Calculated properties

With DFT-r2SCAN, we obtain for hexagonal Y3Ag2In3 in P-62m, no. 189 an energy above hull (E_hull) of 45 meV per atom, an atomisation energy per atom of 3.66 eV/atom, a total DOS at the Fermi energy of 0.55 per eV per atom, a γ_bare of 10.32 mJ/(mol K²) and a volumetric mass density of 6.98 g/cm^3.
With r2SCAN+U, we obtain for In2AlCrO6 in R3 a 50 K vibrational entropy of 7 J/(mol K), a 100 K vibrational entropy of 32 J/(mol K), a 200 K vibrational entropy of 100 J/(mol K), a 298 K vibrational entropy of 164 J/(mol K), a 600 K vibrational entropy of 311 J/(mol K) and a 1000 K vibrational entropy of 432 J/(mol K).
Calculations on orthorhombic CaIrIn2 in Pnma, no. 62 with DFT-r2SCAN yield an energy above hull (E_hull) of 0.0 meV per atom, an atomisation energy per atom of 4.06 eV/atom, a total DOS at the Fermi energy of 0.28 per eV per atom, a γ_bare of 2.68 mJ/(mol K²), a volumetric mass density of 8.55 g/cm^3 and a formation enthalpy with spin-orbit coupling of -0.552 eV/atom.
With PBEsol+DMFT, we obtain for hexagonal VPtGa in P-62m, no. 189 a Sommerfeld coefficient γ of 16.086 mJ/(mol K²).
With PBEsol+DMFT, we obtain for orthorhombic Cd2SnCuS4 in Imm2, no. 44 a Sommerfeld coefficient γ of 9.256 mJ/(mol K²).
Calculations on MnAu6Al in I4/mmm with DFT-r2SCAN yield an energy above hull (E_hull) of 28 meV per atom, an atomisation energy per atom of 3.64 eV/atom, a total DOS at the Fermi energy of 0.28 per eV per atom, a γ_bare of 5.28 mJ/(mol K²), a volumetric mass density of 15.6 g/cm^3 and a formation enthalpy with spin-orbit coupling of -0.225 eV/atom.
Calculations on the (110) surface of TaNbCrFe in P4mm (4.3 Å film) with PBEsol+DMFT yield a Sommerfeld coefficient γ of 33.168 mJ/(mol K²).
With DFT-r2SCAN, we obtain for MgAu5Te in P4/mmm an energy above hull (E_hull) of 130 meV per atom, an atomisation energy per atom of 3.19 eV/atom, a total DOS at the Fermi energy of 0.38 per eV per atom, a γ_bare of 6.30 mJ/(mol K²), a volumetric mass density of 13.48 g/cm^3 and a formation enthalpy with spin-orbit coupling of -0.173 eV/atom.
Calculations on orthorhombic V5CP2 in Pbam, no. 55 with DFT-r2SCAN yield an energy above hull (E_hull) of 11 meV per atom, an atomisation energy per atom of 5.54 eV/atom, a total DOS at the Fermi energy of 0.68 per eV per atom, a γ_bare of 12.88 mJ/(mol K²) and a volumetric mass density of 5.89 g/cm^3.
Calculations on monoclinic MnBr4 in P2/c, no. 13 with r2SCAN+U+rVV10 yield an energy above hull (E_hull) of 164 meV per atom, a total DOS at the Fermi energy of 0.19 per eV per atom, a γ_bare of 2.25 mJ/(mol K²) and a volumetric mass density of 4.56 g/cm^3.
With PBEsol+DMFT, we obtain for tetragonal LaCo2Ge2 in I4/mmm, no. 139 a Sommerfeld coefficient γ of 12.080 mJ/(mol K²).
Calculations on rhombohedral Zr2Pt2Zn15 in R-3m, no. 166 with DFT-r2SCAN yield an energy above hull (E_hull) of 38 meV per atom, an atomisation energy per atom of 2.67 eV/atom, a total DOS at the Fermi energy of 0.30 per eV per atom, a γ_bare of 13.3 mJ/(mol K²), a volumetric mass density of 9.16 g/cm^3 and a formation enthalpy with spin-orbit coupling of -0.302 eV/atom.
With DFT-r2SCAN, we obtain for Ta6IrSn in Pm-3 an energy above hull (E_hull) of 62 meV per atom, an atomisation energy per atom of 7.52 eV/atom, a total DOS at the Fermi energy of 0.88 per eV per atom, a γ_bare of 16.56 mJ/(mol K²), a volumetric mass density of 16.34 g/cm^3 and a formation enthalpy with spin-orbit coupling of -0.274 eV/atom.
With PBEsol+DMFT, we obtain for tetragonal YLu3Co4C4 in I-42m, no. 121 a Sommerfeld coefficient γ of 69.34 mJ/(mol K²).
Calculations on L12 scandium trialuminide (ScAl3) in Pm-3m, no. 221 with DFT-r2SCAN yield an average linear CTE at 300 K of 11.74 10⁻⁶/K, a mean Gruneisen parameter ⟨γ⟩ (300 K) of 1.532, a molar heat capacity at constant pressure and 300 K of 90.56 J/(mol K) and a S_298.15 of 91.64 J/(mol K). Measurements on ScAl3 (Pm-3m) find a linear thermal expansion coefficient of 16 10⁻⁶/K (polycrystal, 298 to 1173 K, push-rod dilatometry).
Calculations on a (100)-oriented tetragonal LaCoGe3 surface in I4mm, no. 107 (4.3 Å thick film) with PBEsol+DMFT yield a Sommerfeld coefficient γ of 19.340 mJ/(mol K²).
Calculations on Cu3AlS4 in I-42m (+2.25% uniaxial strain along [001]) with PBEsol+DMFT yield a Sommerfeld coefficient γ of 14.336 mJ/(mol K²).
Calculations on tetragonal La2CuAu3Ge4 in P-4m2, no. 115 with DFT-r2SCAN yield an energy above hull (E_hull) of 17 meV per atom, an atomisation energy per atom of 4.37 eV/atom, a total DOS at the Fermi energy of 0.33 per eV per atom, a γ_bare of 7.8 mJ/(mol K²), a volumetric mass density of 9.93 g/cm^3 and a formation enthalpy with spin-orbit coupling of -0.636 eV/atom.
With DFT-r2SCAN, we obtain for tetragonal Ba2RhO4 in I41/acd, no. 142 a C_v(50 K) of 35.7 J/(mol K), a C_v(100 K) of 81.9 J/(mol K), a C_v(200 K) of 130.9 J/(mol K), a C_v(298 K) of 151.2 J/(mol K), a C_v(600 K) of 168.0 J/(mol K) and a C_v(1000 K) of 172.2 J/(mol K).
With DFT-r2SCAN, we obtain for tetragonal V6MnFe in I4/mmm, no. 139 an energy above hull (E_hull) of 9 meV per atom, an atomisation energy per atom of 4.58 eV/atom, a total DOS at the Fermi energy of 0.70 per eV per atom, a γ_bare of 13.20 mJ/(mol K²) and a volumetric mass density of 6.74 g/cm^3.
Calculations on LaRhS3 in Pnma (element: Rh) with r2SCAN+rVV10, harmonic yield an ω_upper/ω_lower of the lowest phonon gap (r2SCAN, 1 if none) of 1, a ZPVE (r²SCAN) of 40.4 meV per atom, a lattice vibrational entropy (r2SCAN, T = 298 K) of 138.5 J/(mol K), an average vibrational frequency of Rh (r2SCAN) of 186 1/cm, an average force constant of the Rh atoms from the r2SCAN meta-GGA of 246 N/m and a one-dimensional root-mean-square displacement of rhodium at 0 K from r2SCAN of 0.0329 Å.
Calculations on cubic HfPtNi4 in F-43m, no. 216 ([001], [110] shear strain component = +2.25%) with PBEsol+DMFT yield a Sommerfeld coefficient γ of 20.220 mJ/(mol K²).
Calculations on tetragonal Sc3Au2 in P4/mbm, no. 127 with DFT-r2SCAN yield an energy above hull (E_hull) of 57 meV per atom, an atomisation energy per atom of 4.50 eV/atom, a total DOS at the Fermi energy of 0.90 per eV per atom, a γ_bare of 10.60 mJ/(mol K²), a volumetric mass density of 8.43 g/cm^3 and a formation enthalpy with spin-orbit coupling of -0.757 eV/atom.
With PBEsol+DMFT, we obtain for monoclinic CoAuInSb in P2/m, no. 10 a Sommerfeld coefficient γ of 7.404 mJ/(mol K²).